DFT results

Formula & Symmetry & Case & Functional & Remark & Result & measured \\
\hline
Cu2B2SeS3 & C2 & - & r2SCAN & - & E_f -0.37 eV per atom & - \\
SeTe₂ & R3m, #160 & 1.5 GPa & rev-vdW-DF2 & - & lowest optical-branch frequency at the BZ center (negative for an imaginary mode) 94.07 cm⁻¹ & - \\
Ga5Ge & Cmmm & - & r2SCAN & - & width of the spectral range with hyperbolic behavior 0.00 eV; CIELAB chroma 1; L* 96.1; colour coordinate a* 0.00; color coordinate b* -1; minimum ħω_p over polarizations 10.78 eV & - \\
Li2MnBr4 & Cmmm & - & r2SCAN+U & without LO-TO splitting & highest Γ-point phonon frequency 312 cm⁻¹ & - \\
Ag₂La₆Pd & Amm2, #38 & - & r2SCAN & - & density 6.98 g/cm³ & - \\
CoSnZn & Ama2, #40 & - & MACE-MPA-0 (machine-learned potential) & - & lowest optical-branch frequency at the BZ center (negative for an imaginary mode) 78.52 cm⁻¹ & - \\
Cd₅SeTe₄ & R3m, #160 & - & vdW-DF3-opt2 & - & computed direct band gap 0.228 eV & Cd5SeTe4 (alloy, F-43m): band gap 1.43 eV (photoluminescence) \\
MgInMoO4 & Imma & - & r2SCAN+U & - & mean atoms-in-molecules (AIM) charge on Mg 1.75 e; mean atoms-in-molecules (AIM) charge on In 1.93 e; mean atoms-in-molecules (AIM) charge on Mo 1.91 e; mean atoms-in-molecules (AIM) charge on O -1.40 e & - \\
Au₁₂Ga₂In₅ & C2/m, #12 & - & r2SCAN & - & Vzz(Ga) -3.55 ×10²¹ V/m²; asymmetry parameter of the electric field gradient at Ga 0.30; magnitude of the Ga quadrupole coupling constant 14.7 MHz; frequency of the uppermost Ga NQR line 7.45 MHz & - \\
Br₆Fr₂KPu & Fm3̄m, #225 & - & r2SCAN+rVV10 & - & n-type DOS effective mass 17 m0; conduction band effective density of states Nc at 300 K 1.7e+21 cm⁻³; energy separation to the next conduction band of the same spin 0.00 eV; energy offset to the CBM of the other spin channel 1.67 eV; valence-band density-of-states effective mass 21 m0; effective density of states in the valence band at 300 K 2.3e+21 cm⁻³ & - \\
LaO₄Ta & Pbca, #61 & +1.2% isotropic strain within the (001) plane & r2SCAN & - & atomic volume 14.0 Å^3/atom & unstrained LaO4Ta (Pbca): volume 13.66 Å³/atom (diffraction) \\
Hf₂MnPd & Fm3̄m, #225 & - & r2SCAN & - & E_f -0.27 eV per atom & - \\
MgZrMn4 & F-43m & - & r2SCAN & - & ωp 1.92 eV; root-mean-square Fermi velocity 1.84 ×10⁵ m/s; λ × ρ0 26.3 ×10⁻¹⁶ Ω m² & - \\
Bi₂ClO₄Yb & P4/mmm, #123 & - & HSE06 & - & computed electronic band gap 2.47 eV & - \\
Au₂GaLa₂ & P4/mbm, #127 & - & r2SCAN & - & Vzz(La) 2.38 ×10²¹ V/m²; magnitude of the La quadrupole coupling constant 11.9 MHz; frequency of the uppermost La NQR line 2.50 MHz; Vzz(Ga) 2.02 ×10²¹ V/m²; asymmetry parameter of the electric field gradient at Ga 0.00 & - \\
Ni3P & Cmcm & - & PBEsol & - & density of states within about 0.2 eV of the Fermi energy 0.431 states/eV per atom & - \\